Computed values

Calculations on beta-Sn with PET-OMAD-S (machine-learned potential) (remark: without LO-TO splitting) yield an ω_max(Γ) of 130 1/cm. As measured, it has a highest zone-centre phonon of 125.1 cm⁻¹ (beta-Sn, body-centred tetragonal, 300 K, Raman scattering).
With DD-r2SCANH with spin-orbit coupling, we obtain for InBr in Cmcm, no. 63 a difference between the lowest direct and fundamental band gaps (E_dir − Eg) in DD-r2SCANH of 0.48 eV.
With r²SCAN, we obtain for Ti2MoCo9 in R3m, no. 160 a density of 8.68 g/cc, a formation energy with respect to competing phases of 91 meV atom⁻¹, a crystal binding energy relative to isolated atoms of 4.84 eV/atom and a DOS(EF) of 0.73 per eV per atom.
Calculations on PtSiS in P21, no. 4 with r²SCAN yield a density of 8.51 g/cc, a formation energy with respect to competing phases of 26 meV atom⁻¹ and a crystal binding energy relative to isolated atoms of 5.24 eV/atom.
With HSE06, we obtain for Cs2RbAg3Sb2 in R-3m, no. 166 a calculated smallest direct band-gap energy Eg,dir of 2.04 eV.
With HSE06, we obtain for ScSnCl4F in C2, no. 5 a calculated electronic band gap of 3.8 eV.
With PET-MAD-S 1.6 (machine-learned potential), we obtain for In in Cmce (remark: without LO-TO splitting) an ω_max(Γ) of 159 1/cm.
With r²SCAN, we obtain for γ-MoC in P-6m2, no. 187 a calculated electronic band gap of 0.0 eV. Experimentally, MoC (phase not stated) has a band gap of 0 eV (a metal, no gap).
With r²SCAN, we obtain for BaAl2HfO6 in I-42m a hole effective mass (harmonic mean over directions) of 1.023 m_e.
Calculations on CsCuVSe3 in Cmc21, no. 36 with r²SCAN (remark: the magnetic order is undecided) yield a net magnetic moment μ of 0.2 Bohr magnetons per atom.
With r²SCAN, we obtain for CaTa3ON5 in Cmcm, no. 63 a net magnetic moment μ of 0.0 Bohr magnetons per atom.
Calculations on Sc5Pd4Si6 in Immm, no. 71 with PBE yield a cell volume per atom of 17 Å³/atom. In the lab, it shows a volume of 16.50 Å³/atom (293 K, diffraction).
With r²SCAN, we obtain for LuZrSb in I4/mmm, no. 139 a max. atomic moment of 0.03 μB, a magnetization of 0.02 T, an absolute spin polarisation at the Fermi level of 10 % and an energy advantage of parallel spin alignment over the best alternative arrangement of 2 meV per magnetic atom.
Calculations on an atomically thin sheet of NiFePBr (in-plane uniaxial ε = -1.6%, ⊥ shortest lattice translation) with PBEsol yield a density of states N(E) averaged over approximately EF ± 0.2 eV of 0.621 states/eV per atom, an energy relative to the unstrained structure of 1.558 meV atom⁻¹ and a uniaxial membrane stress (negative in compression) of -1.038 N/m.
With r²SCAN, we obtain for ZrNiSi3 in Cmmm, no. 65 an E_form of -0.6 eV/atom.
With rVV10, we obtain for LiN3 in R-3m, no. 166 a calculated smallest direct gap of 4.090 eV.
With HSE06, we obtain for CsCaThCl7 in Cmcm, no. 63 a calculated electronic band gap of 5.1 eV.
Calculations on CsTaTeO6 in Imma with r²SCAN yield an incompressibility of 134 GPa.
With r²SCAN, we obtain for Cs8Te3 in Pm-3m, no. 221 a calculated smallest direct band-gap energy Eg,dir of 0.49 eV.
With r2SCAN+rVV10, we obtain for beta-Al2TiO5 a density of 3.74 g/cc, a formation energy with respect to competing phases of 32 meV atom⁻¹ and a crystal binding energy relative to isolated atoms of 6.67 eV/atom. In the lab, it shows a density of 3.7 g/cm³.
Calculations on K2AgP in Cmcm, no. 63 with PET-OMAD-S (machine-learned potential) yield a Voigt–Reuss–Hill shear modulus of 13.30 GPa, a Young's modulus (Voigt–Reuss–Hill average) of 33.57 GPa, a Voigt-Reuss-Hill Poisson ratio ν_VRH of 0.262, an aggregate compressional wave velocity VP of 3.533 km s⁻¹, a transverse wave speed cT in a polycrystalline solid of 2.006 km s⁻¹ and a ΘD (elastic) of 220.6 K.
With r²SCAN, we obtain for CsCu2Se3 in Cmcm a density of 5.12 g/cc, a crystal binding energy relative to isolated atoms of 3.22 eV/atom and a DOS(EF) of 0.365 per eV per atom.
Calculations on rock-salt PbTe in Fm-3m with HSE06 yield a calculated smallest direct gap of 0.818 eV. In experiments on it, the smallest direct gap is 0.32 eV (rocksalt, 300 K, direct).
Calculations on zinc-blende BeSe in F-43m (-1.2% uniaxial strain along [110]) with B3LYP yield a calculated electronic band gap of 4.0 eV. When unstrained BeSe (F-43m) is measured, the band gap is 4.0 eV.